DFT results

LuTiH4 (space group P4/mmm); PET-OMAD-S (machine-learned potential); transverse speed of sound in a polycrystal 2.784 km/s; elastic Debye temperature 453.5 K
tetragonal Ni2ScSi2 (space group I4/mmm, #139), neutral v_Ni center, nickel chemical potential at its upper limit; r²SCAN; formation energy 1.47 eV
orthorhombic SnNa2Cs2Se4 (space group Ibam, #72); PBE; formation energy -1.01 eV per atom
cubic InAg2Hf (space group Fm-3m, #225); MS2; density of states within about 0.2 eV of the Fermi level 0.343 states/eV per atom; mean Fermi velocity 7.180 10⁵ m/s
NdMg2Cd (space group Fm-3m); r²SCAN; volume 23.9 Å³ per atom
ScNi2In (space group Fm-3m); r²SCAN; density 7.65 g/cm³; cohesive energy 4.39 eV/atom; states at Fermi level 0.58 per eV per atom
B3 AlP, +2% isotropic strain within the (001) plane; GFN1-xTB (tight binding); energy relative to the unstrained cell 5.025 meV/atom; mean in-plane stress, positive in tension 1.827 GPa
tetragonal Ga2ZnGeN4 (space group I-42m, #121); r²SCAN; volume 11.3 Å³ per atom
strontiofluorite (SrF2); PBE+D3(BJ); volume 16.3 Å³ per atom [measured: volume 15.54 Å³/atom (diffraction)]
rock salt SrSe, -3% isotropic strain within the (001) plane; HSE06@PBE; theoretical smallest direct gap 3.545 eV [measured: unstrained SrSe (NaCl type, Fm-3m): smallest direct gap 4.47 eV (single crystal, 2 K, direct gap at X point)]
orthorhombic MnVSrB6 (space group Imm2, #44), treated as non-magnetic; r²SCAN; formation energy -0.42 eV per atom
orthorhombic GaSr6Ge (space group Pmm2, #25); r²SCAN; density 3.12 g/cm³; energy above competing phases 147 meV/atom; states at Fermi level 0.90 per eV per atom
tetragonal AgCuMn3 (space group P4/nmm, #129); r²SCAN; formation energy 0.02 eV per atom
CsNaS (space group P4/nmm), at 1.5 GPa; HSE06@PBE; theoretical smallest direct gap 3.783 eV
beta-As2Te3 (space group R-3m, #166); r²SCAN+D4; density 6.20 g/cm³ [measured: As2Te3 (monoclinic, C2/m): density 6.25 g/cm³]
tetragonal BaO2 (space group I4/mmm), -1.2% biaxial strain in the (001) plane; SevenNet-0 (machine-learned potential); energy relative to the unstrained cell 2.643 meV/atom; mean in-plane stress, positive in tension -2.091 GPa